DFT results

With r2SCAN, we obtain for the (10-10) surface of Ca2PdGe3 in P6/mmm (ending in half a plane of Ca over 2 Ge) an outward relaxation of surface Ca atoms relative to the slab center of 0.03 Å.
Calculations on orthorhombic VTiB2 in Amm2, orthorhombic with r2SCAN yield an average volume per atom of 9.7 A^3/atom.
With r2SCAN+rVV10, we obtain for a-AlTiSrOx (Al:Ti:Sr = 65:19:16) (remark: a learned potential made the glass) a harmonic vibrational heat capacity per unit mass at 500 K of 0.825 J/g·K and a harmonic vibrational heat capacity per unit mass at 600 K of 0.863 J/g·K.
With LMBJ, we obtain for monoclinic Zn2HgCdS4 in Pm, monoclinic (same cell size and shape as CdHgZn2Se4) a calculated bandgap energy of 2.02 eV.
With r2SCAN, we obtain for monoclinic HgAg4Ge2S7 in Cc, monoclinic an elastic stiffness constant C44 of 14.1 GPa, an elastic stiffness constant C55 of 17.3 GPa, an elastic stiffness constant C66 of 11.8 GPa, an elastic stiffness constant C15 of 7.1 GPa, an elastic stiffness constant C25 of 1.3 GPa and an elastic stiffness constant C35 of 5.8 GPa.
With r2SCAN, we obtain for orthorhombic Ru3Nb2Ta in Pmma, orthorhombic a Vzz(Ta) of 8.00 ×10²¹ V/m², an electric field gradient asymmetry η at the tantalum nucleus of 0.28, a magnitude of CQ(Ta) of 613 MHz, a highest pure quadrupole resonance frequency of tantalum of 130 MHz, a Vzz(Nb) of -1.75 ×10²¹ V/m² and an electric field gradient asymmetry η at the niobium nucleus of 0.06.
With r2SCAN + SOC, we obtain for electron transport in tetragonal lead diselenide in I4/mcm, tetragonal (remark: The undoped crystal's own electrons and holes change the coefficient by 10 μV/K or more up to 10¹⁹ per cm³ at 300 K, up to 10²⁰ at 600 K and up to 10²⁰ at 900 K, and the second set's often at heavier doping and lower temperature too. Those values hang on the overlap, and on giving electrons and holes the same relaxation time. r2SCAN can close a real gap. HSE06 gives these bands no gap) a Seebeck coefficient (1e+18 cm⁻³ doping, 900 K) of -22 uV/K, a Seebeck coefficient (1e+19 cm⁻³ doping, 900 K) of -28 uV/K, a Seebeck coefficient (1e+20 cm⁻³ doping, 900 K) of -69 uV/K and a Seebeck coefficient (1e+21 cm⁻³ doping, 900 K) of -52 uV/K.
Calculations on tetragonal Au4Sc in I4/m, tetragonal with LAK yield a N(E) within ~0.4 eV of EF of 0.302 states/eV per atom.
Calculations on hexagonal GaY4N3 in P6_3/mmc, hexagonal with r2SCAN yield a per-atom electron population of the occupied N(2p) states of 4.2 and a DOS-weighted average of E − EF over occupied N 2p states of -3.31 eV.
Calculations on rhombohedral Pt3K2CsP2 in R-3m, rhombohedral with r2SCAN+rVV10 yield a Fermi-level DOS including spin-orbit effects of 0.60 per eV per atom.
With r2SCAN+rVV10, we obtain for rhombohedral InCe3K4Se8 in R-3m, rhombohedral a calculated bandgap energy of 0.00 eV.
With r2SCAN, we obtain for orthorhombic PdBa2Ge3 in Fmmm, orthorhombic a bulk resistivity times mean free path along the axis where the product is largest of 67.7 ×10⁻¹⁶ Ω m².
With r2SCAN, we obtain for orthorhombic AlAgCsF6 in Pnma, orthorhombic an elastic stiffness constant C44 of 5.3 GPa, an elastic stiffness constant C55 of 17.6 GPa and an elastic stiffness constant C66 of 6.3 GPa.
With r2SCAN+U, we obtain for orthorhombic CoCu2YSr2O7 in Ima2, orthorhombic an effective mass of holes in the b direction of 0.35 m_e and a c-axis hole mass mh,c of 0.47 m_e.
Calculations on monoclinic PaScNa2Se4 in P2/m, monoclinic with r2SCAN yield a calculated bandgap energy of 0.00 eV.
Calculations on cubic Rh5MnSe8 in F-43m, cubic with r2SCAN yield a Curie temperature (Tc) of 463 K, a T_ord (mean field) of 543 K, a paramagnetic Curie–Weiss temperature of -255 K and an energy span of the magnon dispersion of 128 meV.
With r2SCAN, we obtain for trigonal Th2NAsO in P3m1, trigonal (ε_biax = +1% in the (0001) plane) a lattice parameter a of 4.099 Å, a unit cell dimension c of 6.939 Å, a theoretical density of 9.358 g/cc, a mean NN distance of 2.494 Å, a minimum first-shell distance around As of 3.042 Å and a maximum first-shell bond length around arsenic of 3.596 Å.
Calculations on tetragonal SrRbH2F in P4/mmm, tetragonal with HSE06 yield a calculated lowest direct bandgap of 3.73 eV and a calculated E_gap with SO coupling of 3.71 eV.
Calculations on Ta2V3Si in R-3m with r2SCAN yield a mean Bader basin volume V_Bader of Ta of 17.2 Å^3, a mean Bader basin volume V_Bader of V of 12.0 Å^3 and a mean Bader basin volume V_Bader of Si of 17.2 Å^3.
With r2SCAN, we obtain for monoclinic Ra2Ag5CmS6 in C2/m, monoclinic a Vzz(Ra) of -4.98 ×10²¹ V/m² and an electric field gradient asymmetry η at the radium nucleus of 1.
Calculations on Ca3Ag2Al7 in R-3m with r2SCAN yield a formation energy of -0.34 eV/atom.
When PdGe (Pnma) is measured, a = 5.8, b = 3.5 Å (powder, X-ray diffraction, on the paper's own axes). Calculations on orthorhombic palladium monogermanide with RPBE yield a lattice parameter a of 5.911 Å, a unit cell dimension b of 3.587 Å and a unit cell dimension c of 6.412 Å.
Calculations on zinc-blende boron arsenide (uniaxial strain ε = +3% along [001]) with PET-MAD-S 1.6 (machine-learned potential) yield a frequency of the lowest Γ-point optical mode (negative values denote imaginary frequencies) of 661.0 cm-1.
With r2SCAN, we obtain for Dy2MoO5 in C2/m a modulus of rigidity (G) of 74 GPa and a Young's modulus of 195 GPa.
With MACE-MPA-0 (machine-learned potential), we obtain for monoclinic Fe2Mn2Sc4Si3Ge in Pm, monoclinic (ε_biax = +1.5% in the (010) plane) (remark: doubtful: it relaxed to a cell whose proportions differ from the given one's by over 8%) an average volume per atom of 15.6 A^3/atom.
With r2SCAN, we obtain for hexagonal HgCaGe in P6_3/mmc, hexagonal a lattice parameter a of 4.530 Å, a unit cell dimension c of 8.239 Å, a theoretical density of 7.105 g/cc, a mean NN distance of 2.854 Å and a shortest Hg–X distance (X any atom) of 2.616 Å.
Calculations on orthorhombic Sc4AsTe3 in Cmmm, orthorhombic with r2SCAN yield a bulk modulus K of 71 GPa.
With r2SCAN+rVV10, we obtain for triclinic Rb3Se5 in P1, triclinic a bulk modulus K of 12 GPa.
Calculations on tetragonal GaCuPd4P in P4/mmm, tetragonal with r2SCAN yield a density of states at the Fermi level of 0.35 per eV per atom.
With r2SCAN, we obtain for tetragonal Ni2SrSb2 in I4/mmm, tetragonal a formation energy of -0.56 eV/atom.
Calculations on a tetragonal Hf3Si2(100)/cubic strontium oxide (100) junction with r2SCAN+rVV10 yield a minimum distance across the interface d_min of 2.01 Å and an interface dipole Δ of 2.35 eV.
Calculations on cubic U3SrK4O12 in Im-3m, cubic with HSE06 yield a calculated bandgap energy of 4.00 eV.